rev-vdW-DF2 predicts that cubic TaC has an average volume per atom of 11.0 Å^3/atom. Experiment gives it a volume of 11.04 Å³/atom (diffraction).
r²SCAN+rVV10 predicts that Y6ScSe8 [Fm-3m] has a NN Sc–Se separation of 2.79 Å and a NN Y–Se separation of 2.85 Å.